{"formula": "LaUS3", "sg": "No. 62", "xc": "DFT (r2SCAN)", "V/N [Å³/atom]": 24}
{"formula": "KAuI3", "sg": "No. 14", "xc": "DFT (PBE)", "V/N [Å³/atom]": 42, "observed": "volume 39.01 Å³/atom (diffraction)"}
{"formula": "Zr(SCN)2Cl2", "sg": "No. 2", "xc": "r2SCAN, of the electrons alone", "optical birefringence": 0.655, "refr. index": 1.993}
{"formula": "CaCdSn2O6", "sg": "No. 146", "xc": "an optimally tuned hybrid with spin-orbit coupling", "calculated band gap [eV]": 4.3}
{"formula": "RbGeBr3", "sg": "No. 160", "xc": "r2SCAN+rVV10, for one domain at 0 K", "absolute value of the piezoelectric charge constant d33 along the c axis [pC/N]": 94.2}
{"formula": "Ba3CaF8", "sg": "No. 221", "xc": "hybrid DFT (HSE06)", "calculated band gap [eV]": 7.9}
{"formula": "Ba(N3)2", "sg": "No. 166", "xc": "DFT (r2SCAN)", "remark": "without LO-TO splitting", "maximum zone-center phonon frequency (no LO-TO splitting) [cm⁻¹]": 2193}
{"formula": "Ca2PtH4", "sg": "No. 139", "xc": "DFT (r2SCAN)", "calculated band gap [eV]": 0.4}
{"formula": "Lu2TeO6", "sg": "No. 136", "xc": "HSE06, of the electrons alone, at long wavelengths", "optical birefringence": 0.082, "refr. index": 1.895}
{"formula": "Hf3Hg2B4", "sg": "No. 164", "xc": "r2SCAN+rVV10", "solar absorptance of a flat surface [%]": 41, "plasmonic figure of merit −ε′/ε″ at 1064 nm": 0.21, "reflectivity at 1064 nm [%]": 69, "visible light transmission (VLT) at 10 nm film thickness [%]": 19, "difference in reflectivity between polarization directions at a wavelength of 1064 nm [points]": 16}
{"formula": "LiLa2SbO6", "sg": "No. 148", "xc": "DFT (r2SCAN)", "ε_inf": 4.24, "lowest zone-centre optical mode frequency [cm⁻¹]": -15, "maximum zone-center phonon frequency with LO-TO splitting [cm⁻¹]": 691}
{"formula": "LuFe4Hf3O12", "sg": "No. 1", "xc": "r2SCAN+U", "calculated band gap [eV]": 1.3}
{"formula": "Na2BeGeO4", "sg": "No. 82", "xc": "r2SCAN, of the electrons alone, at long wavelengths", "refr. index": 1.661, "optical birefringence": 0.015}
{"formula": "Fe6PtGa", "sg": "No. 123", "xc": "DFT (r2SCAN)", "site magnetic moment (max.) [μB]": 3.14, "μ0M [T]": 1.95, "absolute value of the spin polarization at EF [%]": 50, "magnetic energy difference ΔE = E_other − EFM (lowest-energy other order) [meV per magnetic atom]": 71}
{"formula": "LiRuPtGe", "sg": "Pnma", "xc": "DFT (PBEsol)", "calculated density [g/cc]": 12.16, "electronic density of states at the Fermi level N(EF) [per eV per atom]": 0.30}
{"formula": "SrLaNi4P4", "sg": "No. 65", "xc": "DFT (r2SCAN)", "V/N [Å³/atom]": 16}